Calculated properties

Crystal	Space group	Case	Theory	Remark	Result
CF2	Pnma	(101) surface	r²SCAN+rVV10	-	VBM depth below vacuum 8.01 eV
Hf6Co5Rh	C2/m, no. 12	-	r2SCAN	-	occupation n_5d per Hf atom 3.1; occupied Hf 5d band centre relative to E_F -2.40 eV; occupation n_3d per Co atom 7.9; occupied Co 3d band centre relative to E_F -1.96 eV; occupation n_4d per Rh atom 8.3; occupied Rh 4d band centre relative to E_F -3.14 eV
CuCdSi3As5	C2, no. 5	-	r²SCAN+rVV10	-	formation enthalpy -0.08 eV atom⁻¹
CuZn7	Fm-3m, no. 225	-	r2SCAN	-	plasma energy ħω_p 9.40 eV; RMS Fermi velocity 12.9 ×10⁵ m/s; ρ_0λ product 7.67 ×10⁻¹⁶ Ω m²
KLaCr2O8	P21/c, no. 14	-	r2SCAN	-	mean Bader charge on potassium atoms 0.90 e; mean Bader charge on lanthanum atoms 2.29 e; mean Bader charge on chromium atoms 2.19 e; mean Bader charge on oxygen atoms -0.95 e
Ba2ZnTeO6	Fm-3m, no. 225	-	r²SCAN+rVV10	-	crystal elongation from the Wulff construction 1; degree of flatness of the equilibrium particle shape 1; proportion of the equilibrium particle surface occupied by the dominant facet type 47 %; Wulff-averaged surface energy 1.27 J/m²; formation energy E_f of 5 nm NPs -2.163 eV atom⁻¹; equilibrium crystal shape (ECS) sphericity Ψ 0.96
ZnMnO(PO4)	C2/c, no. 15	-	r²SCAN+U shifted to the HSE06 gap	-	E_onset (direct absorption, α = 1/μm) 3.48 eV; computed onset–gap separation (E_onset − E_gap) 0.71 eV; α at 589 nm (direct transitions only) 0.00 per μm; photovoltaic efficiency limit of a 0.5 μm film from direct optical transitions 1.1 %
CuAuGeSe3	Fdd2, no. 43	-	r²SCAN+rVV10	-	mean atomic volume 22.6 Å3/atom
trirutile V2WO6	-	-	r²SCAN+U	One compound that might be among its lowest competing phases, W25O73 (from the Materials Project, space group P2/c, with 196 atoms in its primitive cell), went uncalculated, so the energy above the hull may be too low	distance to the convex hull 0.0 meV atom⁻¹
Cs2Hg2ZnSnSb4	P42/mcm, no. 132	-	HSE06	-	computed band gap 0.00 eV
InPO4	Pnma, no. 62	-	Meep, on r²SCAN with the gap of HSE06	-	flat-lens zone efficiency at λ = 633 nm 12.9 %
CuC2N3(110) surface	Cmcm, no. 63	-	the study of adsorption in HSE06+D4 (starting from r²SCAN+rVV10's structures)	-	CO adsorption energy (HSE06+D4) -0.29 eV
ordered Rb0.5Na0.5InBr2	P2/m, no. 10	-	r²SCAN+rVV10	-	nearest-neighbour bond length d(Na–Br) 3.07 Å; nearest-neighbour bond length d(In–Br) 3.23 Å; nearest-neighbour bond length d(Rb–Br) 3.29 Å
rock-salt MgSe	Fm-3m, no. 225	temperature: 300 K	r2SCAN	-	phonon thermal conductivity (κ_ph) 11 W/(m K); isotope-pure lattice thermal conductivity (LTC) 11 W/(m K); lattice thermal conductivity κ_L for 100 nm grains 5.2 W/(m K); lattice component of thermal diffusivity 5.6 mm²/s; C_V/V 1.91 MJ/(m³ K); specific-heat-weighted anharmonic phonon linewidth in percent of frequency 3.2
Y3Bi2Te	Immm	wavelength: 1310, thickness: 10	r²SCAN+rVV10	-	difference in reflectivity between polarization directions at a wavelength of 1310 nm 13 points
FeOCl	-	nanosheet	r2SCAN	not the ground state	maximum site-projected spin moment 4.114 Bohr magnetons
Cu3MnO6	Cmmm, no. 65	-	r²SCAN+U	-	orbital-resolved DOS at E_F for Cu 3d (eV⁻¹ per Cu atom) 0.14; orbital-resolved DOS at E_F for Mn 3d (eV⁻¹ per Mn atom) 0.21; orbital-resolved DOS at E_F for O 2p (eV⁻¹ per O atom) 0.20
amorphous SiSrOxNy (Si:Sr = 81:19, O:N = 43:57)	-	-	r2SCAN	a learned potential made the glass	static dielectric constant 8.553
Si2N2O	Cmc21	N on O's site next to O on N's site	HSE06	-	complex binding energy (E_F at the VBM, isolated defects minus complex) -0.24 eV; complex binding energy (E_F at midgap, isolated defects minus complex) 1.05 eV; complex binding energy (neutral defects, isolated defects minus complex) 3.60 eV
ordered Am2Zr1.5Ti0.5O7	R-3m, no. 166	-	HSE06	-	computed minimum direct band gap 2.95 eV
Y3ScAg6	Amm2, no. 38	-	r2SCAN	-	density of states within about 0.4 eV of the Fermi energy 0.613 states/eV per atom; maximum zone-centre phonon frequency ω_max of the modelled cell 185.4 cm^-1; energy relative to the composition-weighted average of Sc2Ag3 and Y2Ag3 in their I4/mmm forms 9.954 meV atom⁻¹
Ca2SnI6	P-31m, no. 162	-	r²SCAN+rVV10	-	formation enthalpy -1.41 eV atom⁻¹
PbSb2O6-type SrSb2O6(10-11) surface	-	terminated by O over O and Sb, from the bulk band edges	HSE06	-	E_vac − E_CBM 3.92 eV
orthorhombic perovskite SrHfO3	Pnma, no. 62	Li-for-Sr substitution (Li_Sr)	DD-RSH-CAM	-	spectral width of the emission at room temperature (e⁻ capture, initial q = 0) 0.71 eV